DFT results

According to r2SCAN, monoclinic Sr$_{3}$NiC$_{4}$ (C2/m, monoclinic) (remark: metallic, and in good metals electrons carry most of the heat) has a B/G of 2.40, a compressional wave velocity of 4.57 km/s, a shear sound velocity of 2.37 km/s, a v$_{m}$ of 2.65 km/s, a Debye temperature of 301 K and a minimum lattice thermal conductivity κ$_{min}$ of 0.75 W/m-K.
According to r2SCAN, Mg4PdAg2In (R-3m) (remark: metallic, and in good metals electrons carry most of the heat) has a B/G of 2.51, a compressional wave velocity of 4.19 km/s, a shear sound velocity of 2.14 km/s, a v$_{m}$ of 2.40 km/s, a Debye temperature of 270 K and a minimum lattice thermal conductivity κ$_{min}$ of 0.68 W/m-K.
At the r2SCAN level, LaRuAl3 (P63/mmc) (remark: metallic, and in good metals electrons carry most of the heat) shows a B/G of 1.58, a compressional wave velocity of 5.71 km/s, a shear sound velocity of 3.35 km/s, a v$_{m}$ of 3.71 km/s, a Debye temperature of 405 K and a minimum lattice thermal conductivity κ$_{min}$ of 0.93 W/m-K.
According to r2SCAN, monoclinic Ag$_{2}$NiCr$_{2}$S$_{6}$ (C2/m, monoclinic) has a B/G of 2.78, a compressional wave velocity of 4.06 km/s, a shear sound velocity of 2.00 km/s, a v$_{m}$ of 2.25 km/s, a Debye temperature of 248 K and a minimum lattice thermal conductivity κ$_{min}$ of 0.62 W/m-K.
At the r2SCAN level, Zn2TeO5 (C2/c) shows a B/G of 3.32, a compressional wave velocity of 5.83 km/s, a shear sound velocity of 2.70 km/s, a v$_{m}$ of 3.04 km/s, a Debye temperature of 405 K and a minimum lattice thermal conductivity κ$_{min}$ of 1.3 W/m-K.
According to r2SCAN, monoclinic Sc$_{4}$Ni$_{2}$InSi$_{4}$ (C2/m, monoclinic) (remark: metallic, and in good metals electrons carry most of the heat) has a B/G of 1.54, a compressional wave velocity of 6.74 km/s, a shear sound velocity of 3.98 km/s, a v$_{m}$ of 4.41 km/s, a Debye temperature of 516 K and a minimum lattice thermal conductivity κ$_{min}$ of 1.3 W/m-K.
At the r2SCAN level, rhombohedral Ta$_{2}$Cr$_{3}$Co (R-3m, rhombohedral) (remark: metallic, and in good metals electrons carry most of the heat) shows a B/G of 2.77, a compressional wave velocity of 5.45 km/s, a shear sound velocity of 2.69 km/s, a v$_{m}$ of 3.02 km/s, a Debye temperature of 378 K and a minimum lattice thermal conductivity κ$_{min}$ of 1.1 W/m-K.
According to r2SCAN, hexagonal La$_{5}$Sn$_{3}$As (P6$_{3}$/mcm, hexagonal) (remark: metallic, and in good metals electrons carry most of the heat) has a B/G of 1.83, a compressional wave velocity of 3.79 km/s, a shear sound velocity of 2.13 km/s, a v$_{m}$ of 2.37 km/s, a Debye temperature of 221 K and a minimum lattice thermal conductivity κ$_{min}$ of 0.44 W/m-K.
At the r2SCAN level, orthorhombic Sr$_{3}$MgRh$_{3}$ (Cmcm, orthorhombic) (remark: metallic, and in good metals electrons carry most of the heat) shows a B/G of 2.18, a compressional wave velocity of 3.87 km/s, a shear sound velocity of 2.06 km/s, a v$_{m}$ of 2.31 km/s, a Debye temperature of 236 K and a minimum lattice thermal conductivity κ$_{min}$ of 0.53 W/m-K.
According to r2SCAN, orthorhombic Y$_{5}$ScIr$_{6}$ (Cmmm, orthorhombic) (remark: metallic, and in good metals electrons carry most of the heat) has a B/G of 2.94, a compressional wave velocity of 4.23 km/s, a shear sound velocity of 2.04 km/s, a v$_{m}$ of 2.30 km/s, a Debye temperature of 255 K and a minimum lattice thermal conductivity κ$_{min}$ of 0.64 W/m-K.
According to r2SCAN, tetragonal Sc$_{3}$Pt$_{2}$In (P4/mmm, tetragonal) (remark: metallic, and in good metals electrons carry most of the heat) has a B/G of 2.65, a compressional wave velocity of 4.18 km/s, a shear sound velocity of 2.09 km/s, a v$_{m}$ of 2.35 km/s, a Debye temperature of 260 K and a minimum lattice thermal conductivity κ$_{min}$ of 0.65 W/m-K.
At the r2SCAN level, rhombohedral CaYSeS (R3m, rhombohedral) (remark: metallic, and in good metals electrons carry most of the heat) shows a B/G of 1.53, a compressional wave velocity of 5.63 km/s, a shear sound velocity of 3.33 km/s, a v$_{m}$ of 3.69 km/s, a Debye temperature of 384 K and a minimum lattice thermal conductivity κ$_{min}$ of 0.84 W/m-K.
According to r2SCAN, orthorhombic ScZr$_{2}$Sn (Cmcm, orthorhombic) (remark: metallic, and in good metals electrons carry most of the heat) has a B/G of 1.84, a compressional wave velocity of 4.85 km/s, a shear sound velocity of 2.72 km/s, a v$_{m}$ of 3.03 km/s, a Debye temperature of 314 K and a minimum lattice thermal conductivity κ$_{min}$ of 0.69 W/m-K.
At the r2SCAN level, orthorhombic Pu$_{3}$Co (Cmcm, orthorhombic) (remark: metallic, and in good metals electrons carry most of the heat) shows a B/G of 2.05, a compressional wave velocity of 2.32 km/s, a shear sound velocity of 1.26 km/s, a v$_{m}$ of 1.41 km/s, a Debye temperature of 146 K and a minimum lattice thermal conductivity κ$_{min}$ of 0.33 W/m-K.
At the r2SCAN level, hexagonal SrAgSn (P-6m2, hexagonal) (remark: metallic, and in good metals electrons carry most of the heat) shows a B/G of 1.58, a compressional wave velocity of 3.60 km/s, a shear sound velocity of 2.11 km/s, a v$_{m}$ of 2.34 km/s, a Debye temperature of 230 K and a minimum lattice thermal conductivity κ$_{min}$ of 0.47 W/m-K.
Measurements on Ba2OTe (P4/nmm) find a Debye temperature of 158 K (calorimetric, T^3 term of heat capacity). At the r2SCAN+rVV10 level, tetragonal Ba$_{2}$OTe (P4/nmm, tetragonal) shows a B/G of 2.25, a compressional wave velocity of 3.44 km/s, a shear sound velocity of 1.82 km/s, a v$_{m}$ of 2.03 km/s, a Debye temperature of 191 K and a minimum lattice thermal conductivity κ$_{min}$ of 0.39 W/m-K.
According to r2SCAN, monoclinic Mg$_{2}$Ag$_{2}$Au (C2/m, monoclinic) (remark: metallic, and in good metals electrons carry most of the heat) has a B/G of 2.80, a compressional wave velocity of 3.81 km/s, a shear sound velocity of 1.87 km/s, a v$_{m}$ of 2.10 km/s, a Debye temperature of 240 K and a minimum lattice thermal conductivity κ$_{min}$ of 0.62 W/m-K.
At the r2SCAN level, tetragonal MnPd$_{2}$Pt (P4/mmm, tetragonal) (remark: metallic, and in good metals electrons carry most of the heat) shows a B/G of 2.86, a compressional wave velocity of 4.53 km/s, a shear sound velocity of 2.21 km/s, a v$_{m}$ of 2.48 km/s, a Debye temperature of 301 K and a minimum lattice thermal conductivity κ$_{min}$ of 0.82 W/m-K.
According to r2SCAN+rVV10, trigonal Ni$_{2}$InTe$_{3}$ (P-3m1, trigonal) (remark: metallic, and in good metals electrons carry most of the heat) has a B/G of 1.97, a compressional wave velocity of 3.42 km/s, a shear sound velocity of 1.88 km/s, a v$_{m}$ of 2.09 km/s, a Debye temperature of 221 K and a minimum lattice thermal conductivity κ$_{min}$ of 0.50 W/m-K.
At the r2SCAN level, Mg₂FeRuAs₂ (C2/m, monoclinic) (remark: metallic, and in good metals electrons carry most of the heat) shows a B/G of 2.26, a compressional wave velocity of 5.17 km/s, a shear sound velocity of 2.73 km/s, a v$_{m}$ of 3.05 km/s, a Debye temperature of 356 K and a minimum lattice thermal conductivity κ$_{min}$ of 0.91 W/m-K.
According to r2SCAN, tetragonal Pr$_{2}$Pt$_{2}$In (P4/mbm, tetragonal) (remark: metallic, and in good metals electrons carry most of the heat) has a B/G of 2.94, a compressional wave velocity of 3.57 km/s, a shear sound velocity of 1.73 km/s, a v$_{m}$ of 1.94 km/s, a Debye temperature of 200 K and a minimum lattice thermal conductivity κ$_{min}$ of 0.47 W/m-K.
At the r2SCAN+U level, triclinic ZnVSF$_{5}$ (P-1, triclinic) shows a B/G of 1.43, a compressional wave velocity of 3.21 km/s, a shear sound velocity of 1.93 km/s, a v$_{m}$ of 2.14 km/s, a Debye temperature of 236 K and a minimum lattice thermal conductivity κ$_{min}$ of 0.54 W/m-K.
According to r2SCAN, monoclinic Ti$_{3}$Ni$_{2}$Si$_{4}$ (C2/m, monoclinic) (remark: metallic, and in good metals electrons carry most of the heat) has a B/G of 2.27, a compressional wave velocity of 7.17 km/s, a shear sound velocity of 3.78 km/s, a v$_{m}$ of 4.23 km/s, a Debye temperature of 528 K and a minimum lattice thermal conductivity κ$_{min}$ of 1.4 W/m-K.
According to r2SCAN, orthorhombic Rb$_{2}$SnO$_{2}$ (P2$_{1}$2$_{1}$2$_{1}$, orthorhombic) has a B/G of 1.36, a compressional wave velocity of 2.98 km/s, a shear sound velocity of 1.82 km/s, a v$_{m}$ of 2.01 km/s, a Debye temperature of 206 K and a minimum lattice thermal conductivity κ$_{min}$ of 0.44 W/m-K.
At the r2SCAN+rVV10 level, rhombohedral V$_{2}$Mo$_{2}$O$_{11}$ (R-3m, rhombohedral) shows a B/G of 2.09, a compressional wave velocity of 5.36 km/s, a shear sound velocity of 2.89 km/s, a v$_{m}$ of 3.23 km/s, a Debye temperature of 402 K and a minimum lattice thermal conductivity κ$_{min}$ of 1.1 W/m-K.
At the r2SCAN level, orthorhombic Sr$_{8}$Cu$_{3}$In$_{4}$N$_{5}$ (Immm, orthorhombic) (remark: metallic, and in good metals electrons carry most of the heat) shows a B/G of 1.83, a compressional wave velocity of 4.20 km/s, a shear sound velocity of 2.36 km/s, a v$_{m}$ of 2.63 km/s, a Debye temperature of 277 K and a minimum lattice thermal conductivity κ$_{min}$ of 0.62 W/m-K.
At the r2SCAN+rVV10 level, orthorhombic Sc$_{5}$SbTe$_{4}$ (Immm, orthorhombic) (remark: metallic, and in good metals electrons carry most of the heat) shows a B/G of 1.94, a compressional wave velocity of 4.57 km/s, a shear sound velocity of 2.52 km/s, a v$_{m}$ of 2.81 km/s, a Debye temperature of 286 K and a minimum lattice thermal conductivity κ$_{min}$ of 0.62 W/m-K.
According to r2SCAN, tetragonal CaAlGeF (P4/nmm, tetragonal) has a B/G of 1.80, a compressional wave velocity of 5.50 km/s, a shear sound velocity of 3.11 km/s, a v$_{m}$ of 3.45 km/s, a Debye temperature of 393 K and a minimum lattice thermal conductivity κ$_{min}$ of 0.95 W/m-K.
According to r2SCAN+rVV10, monoclinic ZrSbSe$_{4}$ (C2/m, monoclinic) (remark: metallic, and in good metals electrons carry most of the heat) has a B/G of 1.89, a compressional wave velocity of 3.17 km/s, a shear sound velocity of 1.76 km/s, a v$_{m}$ of 1.96 km/s, a Debye temperature of 195 K and a minimum lattice thermal conductivity κ$_{min}$ of 0.42 W/m-K.
According to r2SCAN, rhombohedral Zr$_{2}$MnIr$_{3}$ (R-3m, rhombohedral) (remark: metallic, and in good metals electrons carry most of the heat) has a B/G of 2.06, a compressional wave velocity of 5.15 km/s, a shear sound velocity of 2.80 km/s, a v$_{m}$ of 3.12 km/s, a Debye temperature of 365 K and a minimum lattice thermal conductivity κ$_{min}$ of 0.92 W/m-K.
According to r2SCAN, Zr2Ga2Al (Fdd2) (remark: metallic, and in good metals electrons carry most of the heat) has a B/G of 1.55, a compressional wave velocity of 5.96 km/s, a shear sound velocity of 3.51 km/s, a v$_{m}$ of 3.89 km/s, a Debye temperature of 441 K and a minimum lattice thermal conductivity κ$_{min}$ of 1.0 W/m-K.
According to r2SCAN, orthorhombic TaCoP (Pnma, orthorhombic) (remark: metallic, and in good metals electrons carry most of the heat) has a B/G of 1.97, a compressional wave velocity of 6.09 km/s, a shear sound velocity of 3.35 km/s, a v$_{m}$ of 3.74 km/s, a Debye temperature of 479 K and a minimum lattice thermal conductivity κ$_{min}$ of 1.3 W/m-K.